{"compound": "hexagonal Ti₃Co₂Al₃", "space_group": "P6̄2m, #189", "method": "DFT-r2SCAN", "net magnetization [μB per atom]": 0.0}
{"compound": "cassiterite (stannic oxide)", "system": "aluminum incorporated on the tin sublattice (Al_Sn), at the chemical potential limit most favorable to the defect", "method": "r²SCAN with HSE06 band edges", "remark": "further charges may be stable", "midgap formation energy [eV]": 1.76}
{"compound": "rhombohedral silver indium diselenide", "space_group": "R3̄m, #166", "method": "DFT-r2SCAN", "EFG Vzz (Se) [×10²¹ V/m²]": -1.11, "η of the EFG at Se": 0.00}
{"compound": "P63/mmc Ti2GaC(0001) on P42/mnm GeO2(101)", "method": "r²SCAN+rVV10", "minimum interfacial distance [Å]": 1.94}
{"compound": "aluminum nitride (0001) covered by osmium diboride", "method": "r²SCAN with HSE06 band edges", "remark": "this method failed its lab check", "Schottky barrier Φn [eV]": 2.96, "Schottky barrier Φp [eV]": 2.65}
{"compound": "hexagonal NbPdGe", "space_group": "P6₃mc, #186", "method": "PET-MAD-S 1.6 (machine-learned potential)", "remark": "without LO-TO splitting", "highest optical phonon frequency at Γ [cm^-1]": 236}
{"compound": "tetragonal V₅RuSi₂", "space_group": "P4̄m2, #115", "method": "DFT-r2SCAN", "computed Eg [eV]": 0.0}
{"compound": "YRuSn", "space_group": "P4/nmm", "method": "DFT-r2SCAN", "⟨V_Bader⟩(Y) [Å^3]": 17.1, "⟨V_Bader⟩(Ru) [Å^3]": 21.0, "⟨V_Bader⟩(Sn) [Å^3]": 30.1}
{"compound": "monoclinic Rb₂ThSe₃", "space_group": "C2/m, #12", "method": "r²SCAN+rVV10", "ΔE_hull [meV atom⁻¹]": 0.0, "E_coh [eV/atom]": 4.51, "ρ [g/cm3]": 5.16, "formation energy with SOC [eV/atom]": -1.828}
{"compound": "X1-lutetium orthosilicate", "system": "carbon incorporated on the oxygen sublattice (C_O), Wyck. 4e, frac. coords [0.29, 0.06, 0.3]", "method": "r²SCAN with HSE06 band edges", "charge-state transition level (+4/+3) referenced to the VBM [eV]": 1.37, "charge-state transition level (+4/+3) under the CBM [eV]": 4.98, "charge-state transition level (+3/+2) referenced to the VBM [eV]": 2.11, "charge-state transition level (+3/+2) under the CBM [eV]": 4.24, "charge-state transition level (−1/−2) referenced to the VBM [eV]": 4.26, "charge-state transition level (−1/−2) under the CBM [eV]": 2.08}
{"compound": "hexagonal LiO", "space_group": "P63/mmc", "system": "-4.5% biaxial strain in the (10-10) plane", "measured": "unstrained LiO (P63/mmc): optical gap 3.0 eV (powder, 295 K, UV/Vis diffuse reflectance)", "method": "GW (G0W0 from HSE06)", "computed Eg [eV]": 7.0}
{"compound": "monoclinic MgAgGaSe₃", "space_group": "Cm, #8", "method": "rSCAN", "me* [m_0]": 0.14}
{"compound": "tetragonal SrGaN", "space_group": "P4/nmm, #129", "method": "DFT-r2SCAN", "E_form [eV/atom]": -0.7}
{"compound": "tetragonal Nb₄Al₃", "space_group": "I4/mmm, #139", "method": "PET-OMAD-S (machine-learned potential)", "c44 [GPa]": 48.06, "polycrystalline Poisson's ratio ν (Hill average)": 0.357}
{"compound": "monoclinic Pb₂Cl₃F", "space_group": "C2/m, #12", "method": "r²SCAN+rVV10 shifted to the HSE06 gap", "RI at 589 nm (along c)": 2.03, "refractive index n at 589 nm for polarisation normal to (100)": 2.06, "refractive index at 589 nm for light polarized along b": 2.06}
{"compound": "hexagonal BaPdBi", "space_group": "P6₃/mmc, #194", "method": "r²SCAN+rVV10", "volume [Å³ per atom]": 31}
{"compound": "trigonal BaGaSnH", "space_group": "P3m1, #156", "system": "at T = 600 K", "method": "DFT-r2SCAN", "median group speed of heat-conducting phonon modes [km/s]": 1.9}
{"compound": "orthorhombic C₅H₄CuN₃O", "space_group": "Pnma, #62", "method": "r²SCAN+rVV10", "K0 [GPa]": 21}
{"compound": "triclinic CaSn₂F₆", "space_group": "P1̄, #2", "system": "n-type conduction", "method": "r²SCAN + spin-orbit coupling", "S at carrier concentration 1e+18 cm⁻³ and T = 600 K [μV K⁻¹]": -652, "S at carrier concentration 1e+19 cm⁻³ and T = 600 K [μV K⁻¹]": -454, "S at carrier concentration 1e+20 cm⁻³ and T = 600 K [μV K⁻¹]": -262, "S at carrier concentration 1e+21 cm⁻³ and T = 600 K [μV K⁻¹]": -110}
{"compound": "monoclinic SrPu₂O₈", "space_group": "C2/m, #12", "method": "DFT-r2SCAN", "me* [m_0]": 4.20}
{"compound": "M-GdNbO₄(010)/zircon-type zirconium silicate (110) interface", "method": "r²SCAN+rVV10 with HSE06 band edges", "remark": "4f levels left out", "valence-band offset (film minus the substrate) [eV]": 0.20, "conduction-band offset (film minus the substrate) [eV]": -1.10}
{"compound": "Pd2AgGa", "space_group": "P4/mmm", "method": "DFT-r2SCAN", "ρ [g/cm3]": 10.66, "ΔE vs. competing phases [meV atom⁻¹]": 30, "E_coh [eV/atom]": 3.93, "electronic density of states at the Fermi level N(EF) [per eV per atom]": 0.28}
{"compound": "Y3RuO6", "space_group": "R-3", "system": "at 600 K", "method": "DFT-r2SCAN", "lattice thermal conductivity κL in the a direction [W/(m K)]": 4.2, "lattice thermal conductivity κl in the b direction [W/(m K)]": 4.2, "κph ∥ c [W/(m K)]": 3.1}
{"compound": "rhombohedral lithium tantalate", "space_group": "R3c, #161", "system": "interstitial cobalt diffusion, rhombohedral, singly positive, unpaired electrons: 2", "method": "DFT-HSE06", "migration energy barrier Em parallel to the (0 0 1) plane [eV]": 1.07}
{"compound": "orthorhombic PbMgSn₃Se₂Te₃", "space_group": "Amm2, #38", "system": "+1% biaxial strain in (001), no Poisson relaxation", "method": "DFT-HSE06", "computed Eg [eV]": 0.7}
{"compound": "monoclinic ZnGaVO₄", "space_group": "C2/m, #12", "method": "r²SCAN+U", "absolute value of eQV_zz/h at the vanadium nucleus [MHz]": 10.6, "highest nuclear quadrupole resonance frequency of vanadium [MHz]": 2.23}
{"compound": "monoclinic La₅GeS₅", "space_group": "C2/m, #12", "method": "r²SCAN+rVV10", "plasma frequency [eV]": 2.37, "root-mean-square Fermi velocity [×10⁵ m/s]": 5.02, "ρ·λ [×10⁻¹⁶ Ω m²]": 44.6, "min. plasma freq. [eV]": 2.06, "plasma frequency along the direction where it is highest [eV]": 2.75, "best-axis ρλ [×10⁻¹⁶ Ω m²]": 34.6}
{"compound": "MgNi2Sn", "space_group": "P63/mmc", "method": "DFT-r2SCAN", "EFG Vzz (Mg) [×10²¹ V/m²]": -0.94, "η of the EFG at Mg": 0.00, "absolute value of eQV_zz/h at the magnesium nucleus [MHz]": 4.53, "highest nuclear quadrupole resonance frequency of magnesium [MHz]": 1.36, "EFG Vzz (Ni) [×10²¹ V/m²]": -2.90, "η of the EFG at Ni": 0.00}
{"compound": "w-boron nitride", "space_group": "P6₃mc, #186", "system": "hole transport", "method": "r²SCAN + spin-orbit coupling", "S at carrier concentration 1e+18 cm⁻³ and T = 900 K [μV K⁻¹]": 690, "S at carrier concentration 1e+19 cm⁻³ and T = 900 K [μV K⁻¹]": 492, "S at carrier concentration 1e+20 cm⁻³ and T = 900 K [μV K⁻¹]": 297, "S at carrier concentration 1e+21 cm⁻³ and T = 900 K [μV K⁻¹]": 128}
{"compound": "orthorhombic SrPd₅P₂", "space_group": "Immm, #71", "method": "DFT-r2SCAN", "⟨V_Bader⟩(Sr) [Å^3]": 17.6, "⟨V_Bader⟩(Pd) [Å^3]": 17.7, "⟨V_Bader⟩(P) [Å^3]": 15.2}
{"compound": "monoclinic C₁₄H₁₆N₂S₂", "space_group": "P2₁/c, #14", "method": "r²SCAN+rVV10", "⟨V_Bader⟩(C) [Å^3]": 10.0, "⟨V_Bader⟩(H) [Å^3]": 6.2, "⟨V_Bader⟩(N) [Å^3]": 15.4, "⟨V_Bader⟩(S) [Å^3]": 24.6}
{"compound": "tetragonal RuRh₆Zn", "space_group": "P4/mmm, #123", "method": "DFT-r2SCAN", "Ru 4d orbital occupancy per atom": 7.1, "occupied Ru 4d band center relative to the Fermi level [eV]": -3.20, "Rh 4d orbital occupancy per atom": 8.2, "occupied Rh 4d band center relative to the Fermi level [eV]": -2.91, "Zn 3d orbital occupancy per atom": 10, "occupied Zn 3d band center relative to the Fermi level [eV]": -6.99}